According to PBEsol with the coupling to phonons, LuSi (lutetium monosilicide) in Cmcm, no. 63 has a Sommerfeld coefficient of 2.66 mJ/(mol K²).
According to PBE+D3(BJ), Ga1 In3 S2 Te2 in P3m1, no. 156 has a harmonic average of the effective mass of holes over crystal directions of 0.229 mₑ.
According to derived from harmonic phonons (r2SCAN, with PBEsol's Born charges), KCu₂F₅ (potassium copper fluoride) in Cmmm, no. 65 has a volumetric lattice heat capacity CV/V at 298 K from r2SCAN harmonic phonons of 2.85 MJ/(m³·K).
According to r²SCAN, CeIrGe (cerium iridium germanide) in Pnma, no. 62 (remark: the magnetic order is undecided) has a net magnetic moment μ of 0.0 μB per atom.
At the PBE level, CsAlF4 in I-42m shows an enthalpy of formation of -3.3 eV atom⁻¹.
At the PBE level, InScN2 in R3m shows an average volume per atom of 15 Å3/atom.
According to PBE, Nb (columbium) in Im-3m, no. 229 has a density of states within about 0.2 eV of the Fermi energy of 1.536 states/eV per atom, a mean carrier speed at the Fermi energy of 5.531 10⁵ m/s, a VRH shear modulus G of 26.40 GPa, a modulus of elasticity (Hill average) of 75.32 GPa, an elastic stiffness constant C11 of 243.1 GPa and an elastic stiffness constant C12 of 134.2 GPa. Measurements on it find a shear modulus of 37.5 GPa (bcc), a Young's modulus of 105 GPa (bcc), a C11 of 247.4 GPa (bcc, single crystal, ultrasonic) and a C12 of 134 GPa (single crystal, 300 K).
According to r2SCAN+U+rVV10, NaV₂F₇ (sodium vanadium fluoride) in Imma, no. 74 has a ρ of 3.02 g cm⁻³ and an energy relative to competing phases of 47 meV atom⁻¹.